Simulation summary

TiAu2Al in P4/mmm, (110) surface, 4.3 Å film by PBEsol+DMFT -> Sommerfeld parameter γ 26.840 mJ/(mol K²)
iridium cobalt nickel silicide IrCoNi2Si2 in P4mm by PBEsol+DMFT -> Sommerfeld parameter γ 24.684 mJ/(mol K²)
LaZnGa6 in P4/mmm by r²SCAN -> hull distance 0.0 meV atom⁻¹, cohesive energy Ec 3.18 eV/atom, electronic density of states at the Fermi level N(EF) 0.29 per eV per atom, bare Sommerfeld coefficient 5.52 mJ/(mol K²), theoretical density 6.65 g cm⁻³
lanthanum nickel oxide LaNiO3 in R-3c, uniaxial ε_[1-100] = +2.4%, ε⊥ = 0 by PBEsol+DMFT -> Sommerfeld parameter γ 10.280 mJ/(mol K²) [experiment: LaNiO3 (R-3c): Sommerfeld coefficient 11.7 mJ/(mol K²) (on a single crystal)]
Ir-Co-Rh compound Ir3Co4Rh in P4mm, external pressure of 4.5 GPa by PBEsol+DMFT -> Sommerfeld parameter γ 109.84 mJ/(mol K²)
Nb2Fe3Al in P4/mmm by PBEsol+DMFT -> Sommerfeld parameter γ 30.654 mJ/(mol K²)
VAsP in C2/m by r²SCAN -> lowest optical-branch frequency at the BZ center (negative for an imaginary mode) 151.0 cm-1, isotropically averaged linear thermal expansion coefficient (TEC) at 300 K 8.194 10⁻⁶/K, average Grüneisen parameter at 300 K 1.412, Cp (300 K) 66.42 J/(mol K), entropy at 298.15 K 68.85 J/(mol K)
nickel indium arsenide Ni2InAs in Pbcm by r²SCAN -> hull distance 18 meV atom⁻¹, cohesive energy Ec 3.90 eV/atom, electronic density of states at the Fermi level N(EF) 0.55 per eV per atom, bare Sommerfeld coefficient 5.24 mJ/(mol K²), theoretical density 8.29 g cm⁻³
VW3N4 in Imm2 by PBEsol+DMFT -> Sommerfeld parameter γ 11.808 mJ/(mol K²)
LaB2C in Pbam by r²SCAN -> hull distance 77 meV atom⁻¹, cohesive energy Ec 6.45 eV/atom, electronic density of states at the Fermi level N(EF) 0.20 per eV per atom, bare Sommerfeld coefficient 1.92 mJ/(mol K²), theoretical density 5.81 g cm⁻³
Co-Ga-Sn compound Co4Ga3Sn in P4/mmm by PBEsol+DMFT -> Sommerfeld parameter γ 15.648 mJ/(mol K²)
UCoGa5 in P4/mmm by r²SCAN -> vibrational entropy at 50 K 23.8 J/(mol K), vibrational entropy at 100 K 83.3 J/(mol K), vibrational entropy at 200 K 179.9 J/(mol K), vibrational entropy at 298 K 244.3 J/(mol K), vibrational entropy at 600 K 363.3 J/(mol K), vibrational entropy at 1000 K 451.5 J/(mol K)
La-Mg-Rh compound La4Mg3Rh2 in P2/m by r²SCAN -> hull distance 17 meV atom⁻¹, cohesive energy Ec 3.97 eV/atom, electronic density of states at the Fermi level N(EF) 0.63 per eV per atom, bare Sommerfeld coefficient 13.41 mJ/(mol K²), theoretical density 5.51 g cm⁻³
Sc6SbS5 in C2/m by r²SCAN -> hull distance 63 meV atom⁻¹, cohesive energy Ec 5.35 eV/atom, electronic density of states at the Fermi level N(EF) 0.48 per eV per atom, bare Sommerfeld coefficient 13.6 mJ/(mol K²), theoretical density 4.03 g cm⁻³, E_form (SOC) -1.893 eV/atom
barium cobalt carbide BaCo2C2 in I4/mmm by PBEsol+DMFT -> Sommerfeld parameter γ 4.870 mJ/(mol K²)
La6As2Te3Se in C2/m by r²SCAN+rVV10 -> hull distance 2 meV atom⁻¹, cohesive energy Ec 5.44 eV/atom, electronic density of states at the Fermi level N(EF) 0.42 per eV per atom, bare Sommerfeld coefficient 11.9 mJ/(mol K²), theoretical density 6.39 g cm⁻³, E_form (SOC) -1.958 eV/atom
La-Ni-Al-Sn compound La2Ni4AlSn3 in P-4m2 by r²SCAN -> hull distance 63 meV atom⁻¹, cohesive energy Ec 4.56 eV/atom, electronic density of states at the Fermi level N(EF) 0.70 per eV per atom, bare Sommerfeld coefficient 16.6 mJ/(mol K²), theoretical density 7.56 g cm⁻³, E_form (SOC) -0.573 eV/atom
Ba-Zn-Al compound BaZn2Al2 in I4/mmm by r²SCAN -> vibrational entropy at 50 K 21.5 J/(mol K), vibrational entropy at 100 K 66.5 J/(mol K), vibrational entropy at 200 K 136.5 J/(mol K), vibrational entropy at 298 K 182.5 J/(mol K), vibrational entropy at 600 K 267.5 J/(mol K), vibrational entropy at 1000 K 331.0 J/(mol K)
zinc indium telluride ZnIn2Te4 in I-4 by r²SCAN, harmonic -> r²SCAN-calculated S_vib at 298 K 314.3 J/(mol K), highest Γ-point phonon frequency without LO-TO splitting (r2SCAN) 177 cm-1, r2SCAN most negative phonon frequency (0 if no imaginary modes) 0 cm-1, lowest Γ-point optical phonon frequency (r2SCAN, negative if imaginary) 52 cm-1, r²SCAN mean phonon frequency 110 cm-1, r2SCAN-calculated energy of zero-point motion 20.4 meV atom⁻¹ [experiment: highest zone-centre phonon 171 cm⁻¹ (far-infrared reflectivity)]
RbCrO3Cl in P21/c by r²SCAN -> Cv(50 K) 52.8 J/(mol K), Cv(100 K) 79.2 J/(mol K), Cv(200 K) 105.0 J/(mol K), Cv(298 K) 118.2 J/(mol K), Cv(600 K) 137.4 J/(mol K), Cv(1000 K) 144.6 J/(mol K)
yttrium ruthenium oxide YRuO3 in Pnma by r²SCAN -> vibrational entropy at 50 K 4.5 J/(mol K), vibrational entropy at 100 K 21.5 J/(mol K), vibrational entropy at 200 K 60.5 J/(mol K), vibrational entropy at 298 K 95.5 J/(mol K), vibrational entropy at 600 K 171.0 J/(mol K), vibrational entropy at 1000 K 232.0 J/(mol K)
epsilon-Hf3N2 by r²SCAN, harmonic, at constant volume -> lattice specific heat at 298 K in the harmonic approximation (r2SCAN) 103.5 J/(mol K)
Pt4CoRuCu8 in P2/m by PBEsol+DMFT -> Sommerfeld parameter γ 54.53 mJ/(mol K²)
Zr-Rh-In compound Zr6RhIn in R-3 by r²SCAN -> hull distance 67 meV atom⁻¹, cohesive energy Ec 5.55 eV/atom, electronic density of states at the Fermi level N(EF) 1.06 per eV per atom, bare Sommerfeld coefficient 20.00 mJ/(mol K²), theoretical density 7.40 g cm⁻³